Compound & Symmetry & System & measured & Functional & Remark & Result \\
\hline
In4TiGe3O14 & P21 & - & - & r2SCAN meta-GGA & - & magnetization M 0.00 μB per atom \\
RbBrCl3 & I4/mmm & - & - & HSE06 hybrid DFT & - & theoretical smallest valence-to-conduction band separation at the same k-point 2.42 eV \\
V5O3 & I4/mmm & - & - & r2SCAN meta-GGA & - & density 5.83 g/cm^3; cohesive energy 5.63 eV atom⁻¹ \\
trigonal AlCuNi & P3m1, No. 156 & - & - & DFT (PBEsol) & - & C13 95.80 GPa; C33 301.1 GPa; C44 58.00 GPa; Poisson's ratio (Hill) 0.328; isotropic aggregate VP 5.774 km/s; transverse wave speed cT in a polycrystalline solid 2.923 km/s \\
orthorhombic Al2LaO6Y & Imm2, No. 44 & - & - & r2SCAN meta-GGA & - & enthalpy of formation -3.60 eV atom⁻¹ \\
beta-Al2O5Ti & Cmcm, No. 63 & - & - & r2SCAN meta-GGA & - & theoretical smallest valence-to-conduction band separation at the same k-point 3.72 eV \\
rhombohedral GaPSZn & R3m, No. 160 & -1.5% biaxial strain in (0001), no Poisson relaxation & - & DFT (PBEsol) & - & E_strain 6.150 meV/atom; average in-plane stress (σxx + σyy)/2 (tensile > 0) -3.216 GPa \\
rhombohedral AgC2FeO6 & R-3, No. 148 & - & - & r2SCAN meta-GGA & - & density 4.37 g/cm^3; cohesive energy 5.29 eV atom⁻¹ \\
orthorhombic Cr2InO8Ta & Imm2, No. 44 & - & - & r2SCAN meta-GGA & - & largest local moment 1.80 μB; μ0M 0.36 T; abs((N_↑ − N_↓)/(N_↑ + N_↓)) at EF 100 %; magnetic energy difference ΔE = E_other − EFM (lowest-energy other order) 15 meV per magnetic atom \\
tetragonal AlN2Sc & P-4m2, No. 115 & biaxial ε∥ = -0.8%, (001) plane & - & DFT (PBEsol) & - & softest optical mode frequency at q = 0 (negative if unstable) 264.3 cm-1 \\
monoclinic Li5O6Re & C2/m, No. 12 & - & - & DD-r2SCANH with spin-orbit coupling & - & excess of the smallest direct bandgap over the fundamental bandgap at the DD-r2SCANH level 0.09 eV \\
RaZrO3 & Pm-3m & - & - & r2SCAN meta-GGA & - & modulus of elasticity in shear 100 GPa; E-modulus 248 GPa \\
Cu2BeHfTe4 & P-42m & - & - & HSE06 hybrid DFT & - & theoretical smallest valence-to-conduction band separation at the same k-point 2.27 eV \\
monoclinic LiO6Si2Y & C2/c, No. 15 & - & - & r2SCAN meta-GGA & - & density 3.58 g/cm^3; decomposition energy ΔEd (compound minus competing phases) 64 meV/atom; cohesive energy 6.35 eV atom⁻¹ \\
rhombohedral MgTe2Zn & R3m, No. 160 & - & - & DFT-LDA & - & volume 29.5 Å^3/atom \\
orthorhombic Cu2LiO4V & Pmn2_1, No. 31 & - & - & DD-r2SCANH with spin-orbit coupling & - & theoretical band gap Eg 2.30 eV \\
orthorhombic Nb5SV4 & Amm2, No. 38 & - & - & r2SCAN meta-GGA & - & density 7.29 g/cm^3; decomposition energy ΔEd (compound minus competing phases) 106 meV/atom; cohesive energy 5.57 eV atom⁻¹; total density of states (TDOS) at EF 1.07 per eV per atom \\
ScInAlN3 & P3m1 & - & - & DFT (PBEsol) & - & static dielectric constant ε0 33.8 \\
Fr4SnBi2Te & Cm & - & - & r2SCAN+rVV10 & - & magnetization M 0.00 μB per atom \\
Cs2AgAuCl6 & I4/mmm & - & - & r2SCAN meta-GGA & or more & effective electron mass mn* in the direction of largest mass 50 m_e; m*_max (electrons and holes, all directions) 50 m_e \\
rhombohedral CaLa3Te2Zn4 & R-3m, No. 166 & - & - & r2SCAN meta-GGA & - & density 5.88 g/cm^3; decomposition energy ΔEd (compound minus competing phases) 26 meV/atom; cohesive energy 3.40 eV atom⁻¹; total density of states (TDOS) at EF 0.37 per eV per atom \\
orthorhombic Sb2Te3 & Pnma, No. 62 & two-dimensional structure, 2L & - & PET-OMat-S+D3(BJ) (machine-learned potential) & - & cleavage energy Ecl 0.53 J/m² \\
rhombohedral AgCNO & R3m, No. 160 & constrained to the NaNCO lattice & - & DFT (PBEsol) & - & hole effective mass (harmonic mean over directions) 1.150 m_e \\
Cs2AgSbBr6 double perovskite & Fm-3m & - & band gap 1.64 eV (double perovskite, indirect) & HSE06@PBE & - & theoretical band gap Eg 1.60 eV \\
orthorhombic H3PbZr & Cmcm, No. 63 & - & - & PET-OMat-S (machine-learned potential) & - & volume 13.1 Å^3/atom \\
cubic F6Rb2Si & Fm-3m, No. 225 & - & highest zone-centre phonon 732 cm⁻¹ (powder, infrared absorption in Nujol mull) & r2SCAN meta-GGA & without LO-TO splitting & highest-frequency Γ mode without LO–TO splitting 725 cm-1 \\
zinc-blende GaN & - & In incorporated on the Ga sublattice, 1/16 substitution & - & DFT (PBE) & - & ΔE_sub 1.48 eV \\
rhombohedral ScSe2Tl & R-3m, No. 166 & - & - & TASK & - & theoretical smallest direct gap 1.873 eV \\
trigonal CNbTi & P3m1, No. 156 & - & - & r2SCAN meta-GGA & - & electronic density of states near the Fermi level (within about 0.2 eV) 0.944 states/eV per atom; Fermi velocity averaged over the Fermi surface 2.703 10⁵ m/s; Drude plasma energy ħω_p averaged over directions 4.261 eV; free-carrier plasma energy in the ab plane 4.291 eV; ωp ∥ c 4.200 eV; ρ × λ (directional average) 8.399 10⁻¹⁶ Ω m² \\
trigonal Si3Sn & P3m1, No. 156 & +2% biaxial strain in (0001), no Poisson relaxation & - & r2SCAN meta-GGA & - & E_strain 10.96 meV/atom; average in-plane stress (σxx + σyy)/2 (tensile > 0) 3.572 GPa \\
tetragonal NiSi2Ta5 & I4/mcm, No. 140 & - & - & r2SCAN meta-GGA & - & density 13.54 g/cm^3; cohesive energy 7.22 eV atom⁻¹; total density of states (TDOS) at EF 0.40 per eV per atom \\
monoclinic LiCl3·2H2O & P2/m, No. 10 & - & - & HSE06 hybrid DFT & - & theoretical band gap Eg 3.80 eV \\